Calculated properties

Formula  Space group  Case  Theory  Remark  Formation energy [eV per atom]  observed
Ag2HgGeS2Se2  Fmm2  -  WC  doubtful: it includes the strain energy of another functional's geometry  -0.19  -
LiFe3Ni3SiP3  P-6m2  -  DFT (r2SCAN)  -  -0.42  -
AgMnOS  P4/nmm  -  DFT (r2SCAN)  -  -1.02  -
Fe2MoO6  Cmc21  -  hybrid DFT (HSE06)  -  -1.75  -
Ag6IrF12  R-3  -  DFT (r2SCAN)  -  -1.38  -
LiCa2NTe  P4/mmm  -  PBEsol+D3  -  -1.35  -
C14H14BrNO5  P21  -  r²SCAN+rVV10  -  -0.24  -
Ta6MoW4Ir  Imm2  -  DFT-PBEsol  -  -0.23  -
CsK2OI  P4/mmm  -  r²SCAN+rVV10  -  -1.41  -
HfFe6Si6  P6/mmm  -  DFT (r2SCAN)  -  -0.37  -
Pb2Sc14N10S3  P-6m2  -  DFT (r2SCAN)  -  -1.94  -
lead tetraborate (PbB4O7)  Pmn21  -  MACE-MPA-0 (a learned potential that was trained on PBE), at its own relaxed structure and not DFT's  -  -2.20  formation enthalpy = -2858 kJ/mol (298 K)
ScxY1−xVO4 (x = 0.25)  I41/amd  random-alloy phase  DFT (r2SCAN)  -  -3.25  -
Ca7Pd2Au2  Imm2  -  DFT (r2SCAN)  -  -0.62  -
K2MgCdP2  P-4m2  -  WC  -  -0.54  -
thallium lead triiodide (TlPbI3)  Cmcm  -  DFT (r2SCAN)  -  -0.77  -
NaTlCdS2  C2/m  -  DFT (LDA)  -  -0.77  -
La5Pt4Au  Immm  -  DFT (r2SCAN)  -  -1.17  -
YFe2Al2  I4/mmm  spins ferromagnetic  hybrid DFT (HSE06)  doubtful: the cell isn't fully relaxed  -0.02  -
CoPd2  Immm  -  DFT (r2SCAN)  -  0.01  -
Sr2AuSb  P4/mmm  -  AM05  -  -0.88  -
Cu2HfO4  P2/c  -  DFT (r2SCAN)  -  -1.89  -
NbAuLi  Cmme  -  optB88-vdW  doubtful: it includes the strain energy of another functional's geometry  -0.24  -
antiperovskite Ca3SnO  Pm-3m  -  DFT (r2SCAN)  -  -1.81  -
Hf4TiS4Se6  P3m1  -  rev-vdW-DF2  -  -1.45  -
Ag5AuSn  C2/c  -  DFT (r2SCAN)  -  0.05  -
YAu2  I4/mmm  -  PBE+D3  -  -0.88  formation enthalpy = -253.8 kJ/mol (high-temperature direct synthesis calorimetry)
SrLaAuGe  F-43m  -  hybrid DFT (HSE06)  doubtful: it includes the strain energy of another functional's geometry  -0.75  -
Cs3Ba2NpSe6  C2/m  -  r²SCAN+rVV10  -  -1.77  -
CsSmGeSe4  P212121  -  BLYP  -  -1.19  -
RuNi2Ga  P4/mmm  -  RPA@PBEsol  doubtful: it includes the strain energy of another functional's geometry  -0.15  -
BaPdO3  P63cm  -  DFT (r2SCAN)  -  -1.66  -